Computed values

Formula, Space group, System, Theory, Remark, Result, experimental value
Tm4Na5Si4O16F, I-4, -, DFT (r2SCAN), -, volume 11.6 Å³ per atom, -
Yb4OCl6, P6_3mc, -, r2SCAN shifted to the HSE06 gap with spin–orbit coupling, -, theoretical onset above band gap 0.53 eV; onset of direct absorption at 10 per μm 3.28 eV; direct absorption at 589 nm 0.00 per μm; efficiency of an ideal solar cell 0.5 μm thick by direct absorption 5.3 %, -
Bi2La6As3Te, C2/m, -, r2SCAN+rVV10, -, "band centre from the Fermi level (filled shells, Te 5s) -11.79 eV; electrons per atom (filled shells, Te 5p) 4.4; band centre from the Fermi level (filled shells, Te 5p) -3.52 eV", -
CuAsTe3, Cmc2_1, -, r2SCAN+rVV10, "may be too low, without LO-TO splitting", highest phonon frequency 190 cm-1, -
Mn4V3Si, R-3m, -1% uniaxial strain along [1-100], DFT-PBEsol, -, volume 11.2 Å³ per atom, -
K2ZrB2O6, R-3m, -, DFT (r2SCAN), -, elastic constant (C11) 249 GPa; elastic constant (C12) 70.3 GPa; elastic constant (C13) 34.3 GPa; elastic constant (C33) 70.6 GPa; elastic constant (C44) 15.8 GPa; elastic constant (C14) -3.8 GPa, -
Zn2Cd3Mg3O8, P4mm, -, DFT (LDA), doubtful: it includes the strain energy of another functional's geometry, energy of formation -1.81 eV per atom, -
HfEr2S5, Pnma, native hafnium interstitial (Hf_i), r2SCAN with HSE06 band edges, further charges may be stable, zero phonon line (electron capture at charge +4) 1.13 eV; relaxation energy (electron capture at charge +4) 0.55 eV; emission peak if radiative (electron capture at charge +4) 0.58 eV; emission width at 300 K (electron capture at charge +4) 0.40 eV, -
Zr3SiO, Cmcm, -, DFT (r2SCAN), -, shear modulus 93 GPa; Young's modulus 233 GPa, -
Ga8ZnPt6, R-3, -, DFT (r2SCAN), "metallic, and in good metals electrons carry most of the heat", bulk over shear modulus 3.15; longitudinal sound speed 4.28 km/s; transverse sound speed 2.02 km/s; mean sound speed 2.28 km/s; Debye temperature 267 K; minimum lattice thermal conductivity 0.72 W/(m K), -
AmKO4, C2/c, -, DFT (r2SCAN), -, electron mass (along b) 1.4 m_e; electron mass (along c) 5.1 m_e, -
CaSbO2Cl, P2_1/m, -2% biaxial strain in the (001) plane, G0W0+BSE, -, binding energy of the lowest direct exciton 0.714 eV; energy of the lowest bright exciton 5.228 eV; refractive index at 589 nm with excitons 2.049, -
Ti4GaC2, Cmcm, -, DFT (r2SCAN), -, net moment 0.00 μB per atom, -
RbFeS2, Immm, -, r2SCAN+rVV10, -, net moment 0.00 μB per atom, -
Zn3MgS2Se2, R3m, -1% uniaxial strain along [0001], DFT (LDA), -, volume 20.8 Å³ per atom, -
MoLa2N4(001), P2_1/c, terminated by LaN over N, DFT (r2SCAN), -, outer atoms move out from slab middle (La) -0.18 Å; outer atoms move out from slab middle (N) -0.53 Å, -
Mg4KTe4I, P2_13, -, r2SCAN+rVV10, -, energy of formation -1.08 eV per atom, -
Ho2ReC2, Pnma, -, DFT (r2SCAN), -, states at the Fermi level 0.37 per eV per atom, -
Al6Ag2Cu, Immm, -, DFT (r2SCAN), -, elastic constant (C44) 56.6 GPa; elastic constant (C55) 31.8 GPa; elastic constant (C66) 59.5 GPa, -
film of TaIr on 6H-SiC(0001), -, -, r2SCAN with HSE06 band edges, this method failed its lab check, electron barrier 0.84 eV; hole barrier 2.07 eV, -
NbTiP2, P-3m1, -, DFT (r2SCAN), -, mean Bader charge (Ti) 1.49 e; mean Bader charge (Nb) 1.36 e; mean Bader charge (P) -1.43 e, -
ZnTmCsTe3, Cmcm, "nitrogen incorporated on the tellurium sublattice (N_Te), site 8f at 0 0.38 0.55", DD-RSH-CAM, 4f levels left out, transition level above valence band (+1/-1) 0.51 eV; transition level below conduction band (+1/-1) 1.96 eV, -
ZnW4Ta5, P4/mmm, -, DFT (r2SCAN), -, absorption of a small sphere in water (400 to 700 nm) 12 μm²/μm³; absorption of a small sphere in water (700 to 1350 nm) 4.5 μm²/μm³, -
Ta2Mo13, P-1, -, DFT (r2SCAN), -, plasma frequency 6.46 eV; rms Fermi velocity 7.39 ×10⁵ m/s; resistivity times mean free path 9.28 ×10⁻¹⁶ Ω m²; lowest plasma frequency 6.11 eV; highest plasma frequency 6.67 eV; resistivity times mean free path along best axis 8.89 ×10⁻¹⁶ Ω m², -
Cu2CaS2(10-12), P-3m1, "terminated by S over Cu, from the bulk band edges", hybrid DFT (HSE06), -, surface ionization energy 4.91 eV, -
hexagonal nickel nitride(11-21), -, -, the study of adsorption in the RPA (on RPBE's orbitals and structures), -, "energy of CO on one atom less that at its best other site, in the RPA 0.00 eV", -
PtSbSe, P3m1, -, DFT (r2SCAN), -, colour CIELAB (L*) 83; colour CIELAB (a*) -3; colour CIELAB (b*) 1; colour CIELAB (C*) 3, -
MgSiAsP, Cc, "hydrogen in an interstitial position (H_i), in the growth that favours it most", r2SCAN with HSE06 band edges, -, formation energy with Fermi level in mid gap 1.47 eV, -
As2S2Se, R-3m, -, rVV10, -, shear modulus (Hill average) 26.34 GPa; Young's modulus (Hill average) 65.59 GPa; elastic constant C11 109.1 GPa; elastic constant C12 33.84 GPa; elastic constant C13 23.04 GPa, -
Al2Zn2Mg7, C2/m, -, DFT (r2SCAN), -, absorption of a small sphere in water (400 to 700 nm) 5.6 μm²/μm³; absorption of a small sphere in water (700 to 1350 nm) 1.4 μm²/μm³, -
melilite-type Be2Nd2SiO7, -, -, r2SCAN+rVV10, 4f moments left out, net moment 0.00 μB per atom, "saturation moment per atom = 0.2033 μB (2 K, field-saturated magnetisation at 12 T)"
MoCoSeO6, P2_12_12, -, r2SCAN+U+rVV10, -, layer thickness between outermost nuclei 7.59 Å; layer spacing in the crystal 8.71 Å; shortest contact between layers 2.75 Å, -